DFT results

When orthorhombic AgGaS2 [Pmn21] is calculated with r2SCAN, the distance to the convex hull is 109 meV per atom, the atomization energy per atom is 3.43 eV/atom and the ρ is 4.60 g/cm³. As measured, AgGaS2 (chalcopyrite, I-42d) has a density of 4.7 g/cm³ (298 K).
We ran r2SCAN on cubic HfNH [F-43m] and found that its distance to the convex hull is 0.0 meV per atom, its atomization energy per atom is 5.83 eV/atom, its ρ is 10.56 g/cm³ and its formation energy with SOC is -1.328 eV/atom.
When monoclinic TiSn(PO4)2 [P21/m] is calculated with r2SCAN, the distance to the convex hull is 73 meV per atom, the atomization energy per atom is 5.55 eV/atom, the ρ is 3.67 g/cm³ and the formation energy with SOC is -2.428 eV/atom.
We ran r2SCAN+U+rVV10 on monoclinic KCuCrCl6 [C2] and found that its distance to the convex hull is 36 meV per atom and its ρ is 2.69 g/cm³.
When monoclinic Na2SrNpTe4 [P2/m] is calculated with r2SCAN+rVV10, the distance to the convex hull is 49 meV per atom, the atomization energy per atom is 3.74 eV/atom, the ρ is 5.51 g/cm³ and the formation energy with SOC is -1.336 eV/atom.
We ran r2SCAN on cubic BaCaHfZrO6 [F-43m] and found that its distance to the convex hull is 102 meV per atom, its atomization energy per atom is 6.84 eV/atom, its ρ is 6.33 g/cm³ and its formation energy with SOC is -3.522 eV/atom.
When triclinic KNaB12H12 [P1] is calculated with r2SCAN, the distance to the convex hull is 8 meV per atom, the atomization energy per atom is 4.39 eV/atom and the ρ is 1.29 g/cm³.
When C8H12MgN2O8 [P21/c] is calculated with r2SCAN+rVV10, the distance to the convex hull is 128 meV per atom, the atomization energy per atom is 4.81 eV/atom and the ρ is 1.92 g/cm³.
When Li2Mg3TiO6 [C2/m] is calculated with r2SCAN, the distance to the convex hull is 21 meV per atom, the atomization energy per atom is 5.40 eV/atom and the ρ is 3.57 g/cm³.
When Sr3Ca7Zn4 [C2/m] is calculated with r2SCAN, the distance to the convex hull is 58 meV per atom, the atomization energy per atom is 1.94 eV/atom and the ρ is 2.69 g/cm³.
When monoclinic MgV2O2F6 [C2] is calculated with r2SCAN+U, the distance to the convex hull is 90 meV per atom and the ρ is 3.24 g/cm³.
When tetragonal RbNaO [P4/nmm] is calculated with r2SCAN, the distance to the convex hull is 0.0 meV per atom, the atomization energy per atom is 2.77 eV/atom and the ρ is 3.88 g/cm³.
We ran r2SCAN+rVV10 on monoclinic N3S4O2F [P21/c] and found that its distance to the convex hull is 308 meV per atom, its atomization energy per atom is 3.61 eV/atom and its ρ is 2.35 g/cm³.
When monoclinic C13H17FO2 [C2] is calculated with r2SCAN+rVV10, the distance to the convex hull is 185 meV per atom, the atomization energy per atom is 4.68 eV/atom and the ρ is 1.28 g/cm³.
We ran r2SCAN on Pb2MoO5 [C2/m] and found that its distance to the convex hull is 0.0 meV per atom, its atomization energy per atom is 4.98 eV/atom, its ρ is 7.01 g/cm³ and its formation energy with SOC is -1.721 eV/atom. Experimentally, it has a density of 7.1 g/cm³ (single crystal) and a formation enthalpy of -1274 kJ/mol (298.15 K, solution calorimetry).
When tetragonal BiCuCr2O8 [I-4m2] is calculated with r2SCAN+U, the distance to the convex hull is 96 meV per atom, the ρ is 5.38 g/cm³ and the formation energy with SOC is -1.386 eV/atom.